DFT results

When CsV2WO8 (space group #164) is calculated with r2SCAN+U, the energy above hull is 45 meV/atom, the states at Fermi level is 0.11 per eV per atom, the unenhanced Sommerfeld coefficient is 3.0 mJ/(mol K²), the density is 4.12 g/cm³ and the states at Fermi level with spin-orbit coupling is 0.10 per eV per atom. We ran PBEsol+DMFT on CoCuAl (space group I4mm) and found that its electronic heat capacity coefficient γ is 4.083 mJ/(mol K²). We ran PBEsol+DMFT on TiTaW4 (space group Cmmm) and found that its electronic heat capacity coefficient γ is 9.552 mJ/(mol K²). We ran DFT (r2SCAN) on Pd8Cu2Te (space group #12) and found that its energy above hull is 23 meV/atom, its cohesive energy is 4.03 eV/atom, its states at Fermi level is 0.51 per eV per atom, its unenhanced Sommerfeld coefficient is 13.3 mJ/(mol K²), its density is 11.18 g/cm³ and its formation energy with spin-orbit coupling is -0.131 eV/atom. When CoNi2Cd (space group #123) is calculated with PBEsol+DMFT, the electronic heat capacity coefficient γ is 84.04 mJ/(mol K²). In the lab, AlAs (F-43m) shows a linear thermal expansion coefficient of 5.2 10⁻⁶/K (300 K) and a heat capacity of 45.8 J/(mol K) (300 K). In the lab, AlAs (cubic, F-43m) shows a standard entropy of 60.2 J/(mol K) (298 K). When AlAs (space group #136) is calculated with DFT (PBEsol), the lowest optical phonon at the zone centre (negative if imaginary) is 25.60 cm⁻¹, the mean linear thermal expansion coefficient at 300 K is 3.024 10⁻⁶/K, the heat capacity at constant pressure at 300 K is 44.38 J/(mol K) and the entropy at 298.15 K is 56.90 J/(mol K). We ran DFT (r2SCAN) on DyAuSn (space group #186) (remark: 4f levels left out) and found that its energy above hull is 58 meV/atom, its states at Fermi level is 0.12 per eV per atom, its unenhanced Sommerfeld coefficient is 0.84 mJ/(mol K²), its density is 11.33 g/cm³ and its formation energy with spin-orbit coupling is -0.919 eV/atom. When LaTaNbGe2 (space group #119) is calculated with DFT (r2SCAN), the energy above hull is 24 meV/atom, the cohesive energy is 5.85 eV/atom, the states at Fermi level is 0.33 per eV per atom, the unenhanced Sommerfeld coefficient is 3.85 mJ/(mol K²), the density is 8.91 g/cm³ and the formation energy with spin-orbit coupling is -0.637 eV/atom. When Sc2Ti2O7 (space group #12) is calculated with DFT (PBEsol), the mean linear thermal expansion coefficient at 300 K is 2.347 10⁻⁶/K, the mean Grüneisen parameter at 300 K is 0.405, the heat capacity at constant pressure at 300 K is 205.3 J/(mol K) and the entropy at 298.15 K is 195.1 J/(mol K). When LiSr2Pt2Al (space group #72) is calculated with DFT (r2SCAN), the energy above hull is 0.0 meV/atom, the cohesive energy is 4.18 eV/atom, the states at Fermi level is 0.32 per eV per atom, the unenhanced Sommerfeld coefficient is 4.56 mJ/(mol K²), the density is 7.17 g/cm³ and the formation energy with spin-orbit coupling is -0.798 eV/atom. When BaPd(PO4)2 (space group C2/m) is calculated with DFT (r2SCAN), the vibrational entropy (50 K) is 20 J/(mol K), the vibrational entropy (100 K) is 60 J/(mol K), the vibrational entropy (200 K) is 142 J/(mol K), the vibrational entropy (298 K) is 212 J/(mol K), the vibrational entropy (600 K) is 376 J/(mol K) and the vibrational entropy (1000 K) is 515 J/(mol K). When Hf4PtPd (space group #123) (+1.5% biaxial strain parallel to (001)) is calculated with PBEsol+DMFT, the electronic heat capacity coefficient γ is 7.902 mJ/(mol K²). When Ta6FeP2 (space group #189) is calculated with PBEsol+DMFT, the electronic heat capacity coefficient γ is 17.190 mJ/(mol K²). When RhAl2 (space group Cmcm) is calculated with PBEsol+DMFT, the electronic heat capacity coefficient γ is 2.010 mJ/(mol K²). When La3Ge (space group Pnma) is calculated with DFT (r2SCAN), the energy above hull is 21 meV/atom, the cohesive energy is 4.48 eV/atom, the states at Fermi level is 0.58 per eV per atom, the unenhanced Sommerfeld coefficient is 5.48 mJ/(mol K²) and the density is 6.07 g/cm³. We ran DFT (r2SCAN) on SrMg2ZnIn4 (space group #166) and found that its energy above hull is 127 meV/atom, its cohesive energy is 2.24 eV/atom, its states at Fermi level is 0.31 per eV per atom, its unenhanced Sommerfeld coefficient is 5.84 mJ/(mol K²) and its density is 5.37 g/cm³.